Computed values

Compound	Space group	Case	Theory	Remark	Result	experiment
V3Mn	R-3m	-	r²SCAN	-	largest atomic moment 2.24 μB; magnetisation 0.00 T; size of the spin polarisation at Fermi level 0.00 %	-
nickel pyrovanadate	C2/m	-	r2SCAN+U	-	mean spins with what they induce (Ni) 2 μB	-
Ca3Pt4Al4	I-43m	-	r²SCAN	-	interband ε2 (3 eV) 8.7; interband ε2 (5 eV) 4.7	-
Rb2AuF	Pnma	-	r2SCAN+rVV10	-	nearest neighbours (Rb–F) 2.67 Å; nearest neighbours (Rb–Au) 3.45 Å	-
Zr2TeSe3	C2/m	-	r2SCAN+rVV10	-	gap slope with pressure -89.8 meV/GPa; calculated gap slope with log volume 2.25 eV; calculated least direct gap slope with log volume 1.89 eV; hydrostatic bulk modulus 25.0 GPa	-
Ni2PdCu3	R-3m	-	r²SCAN	-	resistivity times mean free path along worst axis 10.5 ×10⁻¹⁶ Ω m²; spin polarisation of current 42 %	-
TiFeAl5	P4/mmm	-	r²SCAN	-	shear modulus 78.7 GPa; Young's modulus 191 GPa; Poisson ratio 0.21; density 3.69 g/cm³; hydrostatic bulk modulus 111 GPa; universal anisotropy index 0.05	-
Ca2UF8	I4/mmm	-	r2SCAN+U	-	site moments (U) 1.71 μB	-
Cu12Mo3O16(SO4)5	Pm	-	r2SCAN+U	-	net magnetic moment 0.00 μB/atom	-
MgNb4VO12	P1	-	HSE	-	sizes of the largest moments within atomic spheres (V) 2.07 μB	-
Ba4P2O(110) surface	Cmce	terminated by Ba over Ba and P, from the bulk band edges	r2SCAN+rVV10	-	surface ionization energy 2.47 eV	-
InGaSSe2	R3m	-	PET-OMat-S+D3(BJ) (machine-learned potential)	-	lowest optical phonon at the zone centre (negative if imaginary) 33.84 cm⁻¹	-
NaHg	Pm-3m	-	r2SCAN+rVV10	-	volume 24.0 Å³/atom	NaHg (Cmcm): volume 25.26 Å³/atom (diffraction)
TiInBi	Ima2	-	r²SCAN	-	calculated band gap with spin-orbit coupling 0.00 eV	-
CsAs4O6I	P6/mmm	at 300 K	r2SCAN+rVV10	-	lattice thermal conductivity (a) 7.7 W/(m K); lattice thermal conductivity (b) 7.7 W/(m K); lattice thermal conductivity (c) 1.3 W/(m K)	-
Pb3SSeTe	P3m1	neutral Pb_Te defect (site 1 of 2), 36-atom cell	r²SCAN	-	mean outward shift of the defect site's first shell of neighbours 0.006 Å; largest shift of a host atom 0.060 Å	-
MnRhCl6	C2	two-dimensional crystal, 1 layer	rev-vdW-DF2	-	cleavage energy 0.22 J/m2	-
C9H5CrNO4	P21/c	-	r2SCAN+rVV10	-	field gradient Vzz (N) -5.49 ×10²¹ V/m²; field gradient's asymmetry (N) 0.03; quadrupole coupling size (N) 2.71 MHz; highest NQR line (N) 2.05 MHz; field gradient Vzz (Cr) 4.05 ×10²¹ V/m²; field gradient's asymmetry (Cr) 0.71	-
C28H40O2	P-1	-	r2SCAN+rVV10	-	energy above hull 113 meV/atom; cohesive energy 4.64 eV/atom; density 1.17 g/cm³	-
Ba5Si2Bi	I4/mcm	-	r²SCAN	-	electrons per atom (filled shells, Ba 5p) 6.0; band centre from the Fermi level (filled shells, Ba 5p) -14.40 eV; electrons per atom (filled shells, Si 3p) 4.0; band centre from the Fermi level (filled shells, Si 3p) -1.54 eV; electrons per atom (filled shells, Bi 6s) 1.8; band centre from the Fermi level (filled shells, Bi 6s) -10.54 eV	-
Sr2MgIn4Ga3	P-4m2	-	r²SCAN	-	width of hyperbolic range 0.00 eV; mean interband ε2 from 800 to 2500 nm 27	-
Pd7Al3	C2/m	-	MEAM (force field)	without LO-TO splitting	highest zone-center phonon frequency 354 cm-1	-
La2ZrRh4Sb3	P-4m2	-	r²SCAN	-	resistivity times mean free path along worst axis 57.2 ×10⁻¹⁶ Ω m²	-
B2AsP	P-4m2	Se_As defect	r2SCAN with HSE06 band edges	further charges may be stable	transition level above valence band (+1/0) 1.73 eV; transition level below conduction band (+1/0) 0.08 eV	-
karrooite (MgTi2O5)	Cmcm	-	r²SCAN	-	elastic constant (C11) 331 GPa; elastic constant (C12) 158 GPa; elastic constant (C13) 112 GPa; elastic constant (C22) 295 GPa; elastic constant (C23) 93.7 GPa; elastic constant (C33) 269 GPa	-
EuMg(CO3)2	R-3	-	r²SCAN	-	formation energy -2.29 eV/atom	-
calcium metagermanate wollastonite	-	N_O defect, site 2i at 0.26 0.32 0.27	r2SCAN with HSE06 band edges	-	unpaired electrons (charge +3) 0.00; unpaired electrons (charge +2) 1; unpaired electrons (charge 0) 1; unpaired electrons (charge -1) 0.00	-
cesium hexafluorotantalate	R-3m	on the lattice of RbTaF6	GGA-PBEsol	-	onset of strong absorption (10 per μm) 6.634 eV; reflectance at 589 nm 4.910 %; refractive index at 589 nm 1.569; extinction coefficient at 589 nm 0.000; refractive index at 193 nm 2.094; extinction coefficient at 193 nm 0.012	-
BaCu2V2O8	I-42d	-	r²SCAN	-	vibrational free energy (50 K) 68 meV/atom; vibrational free energy (100 K) 66 meV/atom; vibrational free energy (200 K) 55 meV/atom; vibrational free energy (298 K) 37 meV/atom; vibrational free energy (600 K) -55 meV/atom; vibrational free energy (1000 K) -231 meV/atom	-
YCo2ZnGe2	P-3m1	-	r²SCAN	-	resistivity times mean free path along worst axis 34.1 ×10⁻¹⁶ Ω m²	-
AgSbTeSe	P4/mmm	-	r2SCAN+rVV10	-	states at Fermi level with spin-orbit coupling 0.27 per eV per atom	-
NaGdSe2	R-3m	-2.4% biaxial strain in the (0001) plane, other dimensions held	PET-OMat-S (machine-learned potential)	-	energy relative to the unstrained cell 10.71 meV/atom; mean in-plane stress, positive in tension -2.787 GPa	-